Cu<sub>2</sub>MgAlSe<sub>4</sub> (I-42m, tetragonal) by HSE06 -> maximum magnitude of the atomic-sphere moment μ(Cu) 0.20 μB
Sr2IrO4 (I4/mmm) by HSE06 -> maximum magnitude of the atomic-sphere moment μ(Ir) 0.48 μB, maximum magnitude of the atomic-sphere moment μ(O) 0.16 μB [experiment: Sr2IrO4 (single-layer Ruddlesden-Popper, tetragonal, I41/acd): ordered moment 0.29 μB (for Ir, neutron powder diffraction)]